DFT results

- CsAsSe2 in Pbca: r2SCAN+rVV10 EFG Vzz (Cs) -4.37 ×10²¹ V/m², cesium electric field gradient (EFG) asymmetry parameter 0.39, Cs quadrupolar coupling constant CQ (absolute value) 0.363 MHz, highest Cs NQR frequency 0.077 MHz, EFG Vzz (As) -20.0 ×10²¹ V/m², arsenic electric field gradient (EFG) asymmetry parameter 0.28
- F2Ho2OSe in P6_3/m: DFT-r2SCAN highest phonon frequency ω_max 555 cm⁻¹, DOS-weighted average phonon frequency ωav 242 cm⁻¹, ΘD from the first moment of the phonon DOS 465 K, widest phononic band gap 10 cm⁻¹, vibrational zero-point energy 45.0 meV per atom, specific heat capacity at constant volume cV (T = 298 K) 0.283 J/(g K)
- CoMo2Ru4W in C2/m: OFR2 average DOS within approximately ±0.2 eV of the Fermi level 0.877 states/eV per atom
- AuNiSrZn in R3m: r2SCAN+rVV10 E_f -0.3 eV atom⁻¹
- CuF5Rb3 in P4/mbm: DFT-r2SCAN calculated minimum direct energy gap 2.86 eV
- Br2Ce2OS in Pmc2_1: r2SCAN+rVV10 (remark: One compound that might be among its lowest competing phases, Ce10OS14 (from the Materials Project, space group I4_1/acd, with 100 atoms in its primitive cell), went uncalculated, so the energy above the hull may be too low) energy above the hull (EAH) 80 meV per atom
- Ag2CdS3SiTe in Cm: DFT-r2SCAN hole mass along the b-axis 0.41 m_0, hole effective mass at 18° from the c* axis 1.5 m_0, hole effective mass at 18° from the a axis 2.3 m_0
- CuS2Sc in P2/m: DFT-r2SCAN electron effective mass along an axis tilted 19 degrees from [10−1] 0.38 m_0, electron effective mass along an axis tilted 15 degrees from [101] 0.58 m_0, electron m* (∥ b) 0.84 m_0
- BiScO4 in Cmmm: r2SCAN with HSE06 band edges p-type limit of EF − EV 1.36 eV, n-type doping limit below the CBM -0.52 eV
- C6H10N2O2 in P-1: r2SCAN+rVV10 shifted to the HSE06 gap RI at 589 nm (34° from the c axis) 1.60, RI at 589 nm (vibration direction 39° from b) 1.63, real part of the refractive index at 589 nm with the electric field 5° off the a axis 1.74
- ordered ZnSe0.5S0.5 in P-4m2, antisite Se on the S sublattice (Se_S), in the growth that favours it most: r2SCAN with HSE06 band edges defect formation energy at the valence band maximum (q = 0) 0.02 eV
- Ga3LaPt in I4mm: Ziman's formula (on r2SCAN's electron-phonon coupling, with PBEsol's spin-orbit correction) r2SCAN phonon-limited temperature coefficient of resistivity α at room temperature with any correction for spin-orbit coupling 0.350 % per K
- Ag2AlGaSe4 in I-4, +1.6% biaxial strain in the (001) plane: HSE06@PBE calculated VBM–CBM gap 1.8 eV
- AcAlSeO6 in P312: DFT-r2SCAN n-type DOS effective mass 0.60 m_0, conduction band effective density of states Nc at room temperature 1.2e+19 cm⁻³, energy of the next conduction band above the lowest one 3.62 eV, effective mass (holes) 3.0 m_0, hole density-of-states effective mass 10 m_0, VB effective density of states at room temperature 8.5e+20 cm⁻³
- KLi6O6Zr in R-3m: DFT-r2SCAN ε″ (interband, 0.5 eV) 14, ε″ (interband, 0.75 eV) 4.7, ε″ (interband, 1 eV) 1.3, ε″ (interband, 1.25 eV) 0.87, ε″ (interband, 1.5 eV) 0.56, ε″ (interband, 2 eV) 0.32
- CdHg2S3TeZn in Amm2, +2.25% shear strain between [010] and [001]: r2SCAN+D3(BJ) calculated VBM–CBM gap 0.4 eV
- Ba2Cu2Pd in C2/m: DFT-r2SCAN ε″ (interband, 0.5 eV) 33, ε″ (interband, 0.75 eV) 29, ε″ (interband, 1 eV) 23, ε″ (interband, 1.25 eV) 17, ε″ (interband, 1.5 eV) 14, ε″ (interband, 2 eV) 11
- Ge2MoSiTi3W2 in Amm2: DFT-r2SCAN density 9.353 g/cm3, mean nearest-neighbour distance 2.559 Å, lattice parameter a 3.272 Å, lattice parameter b 12.11 Å, unit-cell parameter c 6.995 Å, mean bond length at the Mo site for 4-fold coordination 2.526 Å
- spinel zinc rhodate: r2SCAN shifted to the HSE06 gap photon energy at which the direct absorption coefficient reaches 10 μm⁻¹ 3.16 eV, α at 589 nm (direct transitions only) 0.00 per μm, ideal PCE at 0.5 μm absorber thickness (direct transitions only) 4.4 %
- AsSc6Se5 in C2/m: DFT-r2SCAN (remark: metallic, and in good metals electrons carry most of the heat) bulk-to-shear modulus ratio 1.77, longitudinal wave velocity 5.44 km s⁻¹, speed of sound (transverse waves) 3.09 km s⁻¹, vm 3.43 km s⁻¹, Debye temperature 374 K, minimum lattice thermal conductivity 0.86 W/m·K
- Sc2NiSi3 in Fmmm: DFT-r2SCAN bulk modulus B0 118 GPa
- TmZnSn2 in P4/nmm, (001) surface, ending in Tm over Sn: DFT-r2SCAN WF 3.3 eV
- Ag2AuRbS2 in C2/m, +1.6% biaxial strain in the (010) plane: WC calculated minimum direct band gap 1.956 eV
- C2Hf3 in Fddd: DFT-r2SCAN Hf 5d projected DOS at the Fermi level (states/eV per Hf atom) 0.39, C 2p projected DOS at the Fermi level (states/eV per C atom) 0.063